Computed values

DFT-PBEsol run on monoclinic Zn₂BeSTeSe (C2, no. 5) finished: lowest q = 0 optical phonon frequency ν_opt (minus sign if imaginary) = 59.22 cm-1, direction-averaged optical dielectric constant = 7.279, directionally averaged long-wavelength refractive index = 2.698
DFT-r2SCAN run on tetragonal FeCaBN (P4/nmm, no. 129) finished: atomic volume = 12 Å3/atom
DFT-r2SCAN run on tetragonal AlRu₅Y₂Si₂ (P4/mbm, no. 127) finished: (ρλ)_max (worst transport axis) = 29.2 ×10⁻¹⁶ Ω m²
r2SCAN+rVV10 with HSE06 band edges run on monoclinic Ga₂Ag₂TeSe₃ (C2, no. 5), point defect Va_Te finished: number of unpaired electrons (q = +2) = 0.00, number of unpaired electrons (q = 0) = 0.00, number of unpaired electrons (q = -1) = 1, number of unpaired electrons (q = -2) = 0.00
DFT-r2SCAN run on cubic Cu₂Mg (Fd3̄m, no. 227) finished: atomic volume = 14 Å3/atom; vs measured: volume 14.42 Å³/atom (diffraction)
r2SCAN+rVV10 run on glassy Al–Hf–O (31.7 at.% Al, 6.9 at.% Hf and 61.4 at.% O) (remark: a learned potential made the glass; this method failed its lab check; its conductivities tend to be low) finished: thermal conductivity (Allen-Feldman, 100 K) = 0.438 W/mK, thermal conductivity (Allen-Feldman, 150 K) = 0.704 W/mK, thermal conductivity (Allen-Feldman, 200 K) = 0.917 W/mK, thermal conductivity (Allen-Feldman, 250 K) = 1.08 W/mK, thermal conductivity (Allen-Feldman, 400 K) = 1.35 W/mK, thermal conductivity (Allen-Feldman, 500 K) = 1.44 W/mK
DFT-r2SCAN run on Zr (P63/mmc) finished: bulk modulus = 90 GPa; vs measured: Zr (hexagonal, P63/mmc): bulk modulus 91 GPa
r2SCAN+D3(BJ) run on hexagonal F (P6₃/m, no. 176), P = 4 GPa finished: lowest q = 0 optical phonon frequency ν_opt (minus sign if imaginary) = -93.09 cm-1
rigid-ion Morse (force field) run on orthorhombic Sn₃GeO₈ (Pmmm, no. 47) finished: lowest q = 0 optical phonon frequency ν_opt (minus sign if imaginary) = 105.2 cm-1
r2SCAN+U+rVV10 run on Mn(HSO4)2·H2O (P21/c) finished: conduction-band effective mass = 0.53 m₀
DFT-r2SCAN run on orthorhombic RuTaAs (Pnma, no. 62), Mössbauer signal from 99Ru nuclei finished: isomeric shift of ruthenium referred to Ru metal = -0.51 mm/s, signed quadrupole coupling constant (QCC) of Ru = 0.05 mm/s, principal component of the electric field gradient at the ruthenium site = 0.67 ×10²¹ V/m², (V_xx − V_yy)/V_zz at the Ru site = 0.96
revTPSS run on hexagonal RbBrF₂ (P6₃/mmc, no. 194) finished: orientationally averaged effective hole mass (harmonic average) = 3.083 m₀